A15 V3Si (Pm-3n): theory against experiment

Young's modulus: experiment: 213 GPa (ultrasonic) | calculated: r2SCAN+D3 240 GPa; SevenNet-l3i5 (machine-learned potential) 145.7 GPa; optB86b-vdW 130 GPa; HSE06 185 GPa; vdW-DF2 120 GPa; PET-OMAD-S (machine-learned potential) 224 GPa; LAK 231 GPa; r2SCANh 208 GPa; LDA 123 GPa; BEEF-vdW 150 GPa; revPBE+D3 186 GPa; PBEsol 118 GPa; PBE 139 GPa; r2SCAN 228 GPa
Density: experiment: 5.67 g/cm³ (A15, fast-neutron irradiated, hydrostatic weighing); 5.7 g/cm³ (A15) | calculated: PBE 5.778 g/cm³; PBEsol 5.971 g/cm³; r2SCAN 5.87 g/cm³; r2SCAN+rVV10 5.91 g/cm³
Plasma energy: experiment: 3.4 eV (Drude fit to optical constants) | calculated: r2SCAN 3.37 eV
Entropy at 300 K: experiment: 101.46 J/(mol K) (standard entropy, 298 K); 101.46 J/(mol K) (standard entropy, 298 K); 97.9 J/(mol K) (standard entropy, cubic, 298 K) | calculated: PET-OMAD-S (machine-learned potential) 93.88 J/(K mol V3Si); PBEsol 97.16 J/(K mol V3Si)
Transverse speed of sound: experiment: 3.819 km/s (ultrasonic) | calculated: r2SCAN 2.32 km/s; PET-OMAD-S (machine-learned potential) 3.787 km/s; PET-OMat-S (machine-learned potential) 3.494 km/s; PBEsol 2.421 km/s; SevenNet-l3i5 (machine-learned potential) 3.046 km/s
Heat capacity at 300 K: experiment: 91.38 J/(mol K) (heat capacity, polycrystal, 298.15 K, about 99% pure, 1% V5Si3); 91.4 J/(mol K) (heat capacity, 298.15 K); 90.8 J/(mol K) (heat capacity, 298.15 K) | calculated: PET-OMAD-S (machine-learned potential) 89.68 J/(K mol V3Si); PBEsol 92.96 J/(K mol V3Si)
Band gap: experiment: 0 eV (a metal, no gap) | calculated: rMS-RPBEl 0.00 eV; LDA 0.00 eV; rSCAN 0.00 eV; PBE+rVV10L 0.00 eV; HSE06 0.00 eV; PBE 0.00 eV; PW91 0.00 eV; HISS 0.00 eV; r2SCAN 0.00 eV; TASK 0.00 eV; MS-B86bl 0.00 eV; GW (G0W0 from PBE) 0.00 eV; TPSS 0.00 eV; PBEsol 0.00 eV
C12: experiment: 151 GPa (single crystal, 77 K, ultrasonic); 120.9 GPa (A15, single crystal, 298 K) | calculated: LAK 127 GPa; PBE 175 GPa; r2SCAN 186.1 GPa; PET-OMat-S (machine-learned potential) 139.1 GPa; PBE+D3 188 GPa; optB86b-vdW 186 GPa; r2SCAN+D3 146 GPa; HSE06 162 GPa; r2SCAN+rVV10 143 GPa; LDA 212 GPa; RPBE 162 GPa; revPBE+D3 188 GPa; rVV10 168 GPa; PBEsol 189.6 GPa
Debye temperature: experiment: 330 K | calculated: PET-OMat-S (machine-learned potential) 495.6 K; PET-OMAD-S (machine-learned potential) 542.5 K; SevenNet-l3i5 (machine-learned potential) 433.9 K; PBEsol 352.1 K; r2SCAN 335.2 K
Lattice constant a: experiment: 4.712 Å | calculated: BLYP 4.754 Å; B3LYP 4.704 Å; PBEsol 4.651 Å; LDA 4.606 Å; vdW-DF3-opt2 4.671 Å; revPBE+D3 4.597 Å; optB86b-vdW 4.675 Å; PBE0 4.661 Å; HSE06 4.659 Å; r2SCAN 4.678 Å; SCAN 4.671 Å; r2SCAN+D4 4.666 Å; BEEF-vdW 4.7 Å; PBE 4.702 Å